Calculated properties

## TiNi2Sn in Fm-3m, on the lattice of ScNi2Sn
DFT-LDA results
density of states within about 0.2 eV of the Fermi energy: 0.672 states/eV per atom
avg. Fermi velocity vF: 3.100 10⁵ m/s
largest local spin magnetic moment μ_spin: 0.000 μB

## gray tin (tin), at 6 GPa
AM05 results
density of states within about 0.2 eV of the Fermi energy: 0.025 states/eV per atom

## BaAlSiH in #8
DFT (PBEsol) results
isotropic shear modulus μ (Hill approximation): 41.42 GPa
VRH Young's modulus: 98.75 GPa
maximum zone-centre phonon frequency ω_max of the modelled cell: 1238 cm⁻¹
Poisson's ratio from the Hill-averaged bulk and shear moduli: 0.192
longitudinal wave speed cL in a polycrystal: 5.242 km/s
polycrystalline transverse sound velocity: 3.236 km/s

## Tl2I4O3 in #8
r²SCAN+rVV10 results
net spin moment: 0.0 Bohr magnetons per atom

## Sr3N2(CN2)2 in P-1
r2SCAN meta-GGA results
atomic volume: 16 Å^3/atom

## Ta4CoGe in I422
r2SCAN meta-GGA results
maximum local magnetic moment: 0.95 μB
saturation magnetic polarisation Js: 0.00 T
Fermi-level spin polarization magnitude: 0.0 %
magnetic energy difference ΔE = E_other − EFM (lowest-energy other order): -36 meV per magnetic atom

## L12 ZrIr3 in Pm-3m, +3% biaxial strain in the (001) plane
DFT-LDA results
atomic volume: 16 Å^3/atom
observed: unstrained ZrIr3 (Pm-3m): volume 15.33 Å³/atom (diffraction)

## alpha-tantalum hemicarbide, at 9 GPa
rev-vdW-DF2 results
calculated energy band gap: 0.0 eV
observed: Ta2C (P-3m1) at ambient pressure: band gap 0 eV (a metal, no gap)